Simulation summary

Calculations on CeIn3 in Pm-3m, #221 with r2SCAN+rVV10 (remark: in its own antiferromagnetic order) yield a magnetization M of 0.00 μ_B/atom.

With r²SCAN, we obtain for Ti8VSn2 in Immm, #71 an unscreened plasma frequency of 1.44 eV, a root-mean-square Fermi velocity of 1.41 ×10⁵ m/s, a product of resistivity and mean free path of 36.1 ×10⁻¹⁶ Ω m², a minimum plasma frequency of 1.10 eV, a plasma frequency along the direction where it is highest of 1.85 eV and a product of resistivity and electron mean free path along the most favourable axis of 23.7 ×10⁻¹⁶ Ω m².

With LDA, we obtain for Ba2ScPaO6 in C2/m a ΔHf of -3.70 eV per atom.

With PET-MAD, by classical dynamics, we obtain for TaW7 in Im-3m, #229 (temperature: 1600) a mean linear thermal expansion coefficient from 300 to 1600 K by molecular dynamics with a universal interatomic potential of 6.0 ppm/K.

With r2SCAN+rVV10, we obtain for C14H11O4Rb in C2/c, #15 a bulk modulus B0 of 14 GPa.

Calculations on an interstitial H atom (H_i) in BaHgSe2 in Pmc2_1, #26 with HSE06 yield an ε(−1/+1) − Ev of 1.30 eV and an Ec − ε(−1/+1) of 0.27 eV.

Calculations on Y2MgAu3Al4 in P-4m2, #115 with r²SCAN yield a product of resistivity and electron mean free path along the least favourable axis of 19.7 ×10⁻¹⁶ Ω m².

Calculations on ZrCu4Zn8 in I4/mmm, #139 with r²SCAN yield a Cu quadrupolar coupling magnitude of 9.52 MHz and a frequency of the uppermost Cu NQR line of 5.34 MHz.

With rMGGAC, we obtain for Te in P3121 (+0.5% uniaxial strain along [0001]) a calculated minimum direct band gap of 1.183 eV. Experiment gives unstrained Te (P3121) a band gap of 0.33 eV.

With r2SCAN+SOC, we obtain for holes in Ba(BrO3)2·H2O in C2/c (remark: The holes are so heavy that they may hop rather than move in bands, which the calculation assumes) a thermopower S with 1e+18 carriers/cm³ at 300 K of 759 μV/K, a thermopower S with 1e+19 carriers/cm³ at 300 K of 561 μV/K, a thermopower S with 1e+20 carriers/cm³ at 300 K of 362 μV/K and a thermopower S with 1e+21 carriers/cm³ at 300 K of 163 μV/K.

With r2SCAN+U shifted to the HSE06 gap, we obtain for Mn2Ti3Nb(PO4)6 in R3, #146 a calculated absorption onset energy minus bandgap of 0.00 eV, a direct optical absorption onset E_onset at 10 μm⁻¹ of 1.36 eV, a direct absorption coefficient at 589 nm of 0.00 per μm and an ideal solar cell efficiency for a 0.5 μm thick absorber with direct absorption only of 16.1 %.

Calculations on the (110) face of Ba2CaFeO6 in Fm-3m, #225 (11.5 Å film) with PBEsol+DMFT yield a long-time d-shell moment in the paramagnet (maximum over sites) of 2.762 μ_B and a max. d-shell μ_inst of 3.047 μ_B.